DFT results

- hexagonal Ta4Cu3 (space group P6/mmm): PBEsol with the coupling to phonons Sommerfeld coefficient 17.61 mJ/(mol K²)
- hexagonal TlYI4 (space group P-62m): r2SCAN calculated minimum direct energy gap 2.79 eV
- tetragonal SrTcRhSi2 (space group I-4m2): PBEsol total magnetic moment per atom 0.00 μ_B/atom
- L12 scandium trialuminide, under 5 GPa pressure: LAK calculated band gap 0.00 eV
- rhombohedral Sc2InGaN4 (space group R-3m): PET-OMAD-S (machine-learned potential) mean atomic volume 11.1 A^3/atom
- cubic Cs(PF6)Ar2 (space group Fm-3m): r2SCAN0 formation energy from the elements -2.50 eV per atom
- trigonal Ti3W2Zn (space group P-3m1): r2SCAN formation energy from the elements 0.01 eV per atom
- delafossite copper gallium oxide, under 2.5 GPa pressure: PBEsol lattice parameter a 2.954 Å, unit-cell parameter c 17.11 Å, density 6.366 g/cm3, average nearest-neighbour interatomic distance 1.875 Å, min. O–1NN distance 1.838 Å, longest O–X distance (X = first-shell neighbor) 1.984 Å; vs observed: CuGaO2 (R-3m) at ambient pressure: density = 6.034 g/cm³ (X-ray); CuGaO2 (delafossite, R-3m) at ambient pressure: a = 2.977, c = 17.171 Å
- hexagonal Mo2P3 (space group P6_3/mmc): r2SCAN density 6.07 g/cm3, energy above the convex hull of competing phases 18 meV atom⁻¹, crystal binding energy relative to isolated atoms 4.88 eV per atom, total DOS at the Fermi energy 0.15 per eV per atom
- Tl (space group P63/mmc): PET-OMAD-S (machine-learned potential) mean atomic volume 28.5 A^3/atom; vs observed: volume = 28.04 Å³/atom (5 K, diffraction)
- tetragonal Sr2ZrF8 (space group I-42m): r2SCAN formation energy from the elements -4.13 eV per atom
- monoclinic UTiO4 (space group P2/c): r2SCAN maximum local moment m_max 1.60 μB
- orthorhombic potassium ferrite (space group Pna2_1): r2SCAN maximum local moment m_max 3.50 μB, μ0M 0.00 T, energy by which FM order is favored over the best competing order -454 meV per magnetic atom; vs observed: KFeO2 (Pbca): ordered moment = 3.91 μB (for Fe, neutron powder diffraction)
- ZnSiAsP (space group Pmm2): r2SCAN smallest principal value of the conduction-band effective mass tensor 0.18 mₑ, largest principal value of the conduction-band effective mass tensor 0.33 mₑ, conduction-band density of states effective mass 0.27 mₑ, CB to CB+1 separation ΔE at the CBM k-point 1.79 eV, smallest vertical gap to the next band up among states near the conduction band edge 0.19 eV, hole effective mass in the lightest direction 0.13 mₑ
- tetragonal FeSnGe (space group P4/mbm): r2SCAN formation energy from the elements 0.16 eV per atom
- tetragonal TlAcSe2 (space group I4_1/amd): HSE06 calculated minimum direct energy gap 2.23 eV
- HfSiC2 (space group P3m1): MACE-MPA-0 (machine-learned potential) (remark: doubtful: it relaxed to a cell whose proportions differ from the given one's by over 8%) lowest q = 0 optical phonon frequency ν_opt (minus sign if imaginary) 162.8 1/cm
- MgZn5O6 (space group R3), +2% biaxial strain in the (0001) plane: PBE+D3 calculated min. direct gap 1.212 eV
- monoclinic BaBiO2I (space group C2/m): r2SCAN+rVV10 mean atomic volume 24.6 A^3/atom; vs observed: BaBiO2I (Cmcm): volume = 24.69 Å³/atom (diffraction)
- cubic Ba2BiScO6 (space group Fm-3m): r2SCAN+rVV10 formation energy from the elements -2.76 eV per atom
- orthorhombic niobium oxytrichloride (space group Pna2_1): r2SCAN mean atomic volume 25.1 A^3/atom; vs observed: NbOCl3 (P-421m): volume = 23.43 Å³/atom (diffraction)
- orthorhombic antimony selenoiodide (space group Pmn2_1): r2SCAN+rVV10 mean atomic volume 34.1 A^3/atom; vs observed: SbSeI (Pnma): volume = 31.15 Å³/atom (diffraction)
- Na3CoF6 (space group P21/c): r2SCAN density 3.46 g/cm3, energy above the convex hull of competing phases -54 meV atom⁻¹, crystal binding energy relative to isolated atoms 4.05 eV per atom
- monoclinic SrFe2O4 (space group P2/c): r2SCAN+U density 4.72 g/cm3, energy above the convex hull of competing phases 72 meV atom⁻¹
- B2AsSb (space group R3m), -3% uniaxial strain along [0001]: PBEsol K0 130 GPa
- tetragonal Y2Co3Si8 (space group I4mm): r2SCAN density 5.02 g/cm3, energy above the convex hull of competing phases 52 meV atom⁻¹, crystal binding energy relative to isolated atoms 5.11 eV per atom, total DOS at the Fermi energy 0.25 per eV per atom
- tetragonal Li4Pd2PbSi (space group P-4m2): r2SCAN K0 72 GPa
- tetragonal thorium dioxide (space group P4/nmm): PBE mean atomic volume 14.1 A^3/atom; vs observed: ThO2 (Fm-3m): volume = 14.63 Å³/atom (diffraction)
- cubic LiRuIn2 (space group Fm-3m): PET-OMAD-S (machine-learned potential) (remark: without LO-TO splitting) highest-frequency Γ mode without LO–TO splitting 342 1/cm
- CdPd5Au3In3Sn3 (space group P31m), far pair: r2SCAN near-Fermi-level density of states (DOS, window half-width ≈ 0.4 eV) 0.325 states/eV per atom
- hexagonal RaThN2 (space group P6_3/mmc): r2SCAN total magnetic moment per atom 0.00 μ_B/atom
- orthorhombic CsCuZrS3 (space group Cmcm): an optimally tuned hybrid (PBE-based) tuned short-range exact-exchange mixing parameter 21.8 %, second central moment of the Wannier function used in the tuning procedure 0.74 Å²